DFT results

Au2F5 (space group P-1) was studied in r2SCAN, where its effective density of valence states at 300 K equals 6.5e+19 per cm³, its distance to the next valence band of its spin equals 0.15 eV and its distance to the valence top of the other spin equals 0.07 eV.
Within r²SCAN+rVV10, C13H9ClO2 (space group P-1) is found to have an electron mass (at 7° from the normal to the ac plane) of 4.3 m_e, an electron mass (at 3° from the normal to the bc plane) of 8.0 m_e and an electron mass (at 5° from c) of 18 m_e.
Within PBEsol, Ag2ZnSiO4 (space group Pc) (+0.5% equibiaxial strain in (010)) is found to have an energy relative to the unstrained cell of 0.266 meV/atom and a mean in-plane stress, positive in tension of 0.776 GPa.
Within r²SCAN+rVV10, Y4SiI5 (space group C2/m) is found to have a resistivity times mean free path along worst axis of 251 ×10⁻¹⁶ Ω m².
Within rSCAN, the (1 1 0) surface of ZrAu (space group P4/mmm) (10.7-Å-thick slab) (remark: doubtful: it includes the strain energy of another functional's geometry) is found to have a surface energy of 1.45 J/m².
RuSn2 (space group Fm-3m) was studied in HSE12s, where its volume equals 20.7 Å³ per atom. In the lab, RuSn2 (I4/mcm) shows a volume of 19.37 Å³/atom (diffraction).
LaNiGa (space group C2/m) was studied in r2SCAN, where its elastic constant (C44) equals 40.4 GPa, its elastic constant (C55) equals 21.8 GPa, its elastic constant (C66) equals 47.3 GPa, its elastic constant (C15) equals 17.0 GPa, its elastic constant (C25) equals 7.0 GPa and its elastic constant (C35) equals -19.2 GPa.
amorphous Al82Si18 oxynitride with 50% N was studied in r²SCAN+rVV10 (remark: a learned potential made the glass), where its density equals 3.11 g/cm³.